Simulation summary

Cd0.9375Mg0.0625S0.125Te0.875/Cd0.5Hg0.5Te heterojunction, (001) orientation, at the in-plane lattice constant of CdTe | HSE06 + SOC | Ec(Hg0.5Cd0.5Te) - Ec(Cd0.9375Mg0.0625S0.125Te0.875): -0.459 eV | Ev(Cd0.9375Mg0.0625S0.125Te0.875) - Ev(Hg0.5Cd0.5Te): -0.297 eV | calculated Eg(Cd0.9375Mg0.0625S0.125Te0.875): 1.181 eV | calculated Eg(Hg0.5Cd0.5Te): 0.425 eV
CuCo8 (I4/mmm, tetragonal), neutral copper-on-cobalt antisite (next to 10 Co and 2 Cu), 27-atom cell, Cu-rich | DFT (PBEsol) | energy of formation: 0.3 eV
RuO2 (C2/m, monoclinic), +1% biaxial strain in the (001) plane | GFN1-xTB (tight binding) | atomic volume: 11 A^3/atom; vs experiment: unstrained RuO2 (P42/mnm): volume = 10.46 Å³/atom (diffraction)
RuLi2NaH5 (Immm, orthorhombic) | DFT (r2SCAN) | density of states effective mass for electrons: 3.4 m_0 | electron effective density of states (Nc) at 300 K: 1.6e+20 cm^-3 | gap to the next-higher conduction band: 2.63 eV | mh*: 3.3 m_0 | valence band DOS mass: 15 m_0 | Nv at 300 K: 1.4e+21 cm^-3
Gd2Ba2Si4O13 (C2/c, monoclinic), at 600 K | DFT (r2SCAN) | upper cut-off frequency enclosing 50% of the integrated spectral thermal conductivity κ(ω) for 100 nm grains: 55 cm⁻¹ | upper cut-off frequency enclosing 90% of the integrated spectral thermal conductivity κ(ω) for 100 nm grains: 407 cm⁻¹
CaNaSb (P-62m, hexagonal), antimony-121 Mössbauer spectra | r²SCAN+rVV10 | mean isomer shift δ with respect to InSb: 1.51 mm/s
CuAl4 (R-3m) | SevenNet-l3i5 (machine-learned potential) | lowest zone-centre optic mode frequency (negative when imaginary): 74.86 cm⁻¹
wolframite-type TaGaO4 (P2/c, monoclinic) | HSE06+BSE | binding energy of the lowest Q = 0 exciton: 0.698 eV | E_opt (first bright exciton): 4.732 eV | threshold energy for strong absorption (10 per micrometer): 4.709 eV | reflectivity at 589 nm: 13.98 % | refractive index at 589 nm: 2.195
AuScS2 (R-3m), temperature: 600, bands: hse06, carriers: holes, doping: 19 | AMSET without the carriers' screening of phonons (r²SCAN's bands fitted to HSE06's, with spin-orbit coupling) | p-type carrier mobility at 600 K computed with AMSET: 32 cm²/(V s) | μh (AMSET, 600 K, second-best axis): 28 cm²/(V s) | fraction of hole scattering due to polar phonons in the pure crystal at 600 K: 98 % | Fröhlich scattering rate for holes in the pristine material at 600 K: 107.0 per ps | AMSET carrier mobility at a p-type doping level of 10¹⁹ cm⁻³ and T = 600 K: 26 cm²/(V s) | hole conductivity σp from AMSET (10¹⁹ holes/cm³, 600 K): 42 S/cm
AlCoIrMn (F-43m, cubic) | DFT (r2SCAN) | electronic DOS in a window of about ±0.4 eV centered on the Fermi energy: 0.698 states/eV per atom | spin polarisation of the electronic states near the Fermi level: 7.89 % | maximum site-projected spin moment: 3.381 μB
ZnS2O6F2 (P-3) | r²SCAN+rVV10 | √⟨u²⟩ per Cartesian component for Zn at 0 K: 0.047 angstrom | √⟨u²⟩ per Cartesian component for S at 0 K: 0.046 angstrom | √⟨u²⟩ per Cartesian component for O at 0 K: 0.065 angstrom | √⟨u²⟩ per Cartesian component for F at 0 K: 0.070 angstrom
SrLi4P2 (R-3m, rhombohedral) | DFT (r2SCAN) | shear modulus μ: 38 GPa | elastic modulus: 89 GPa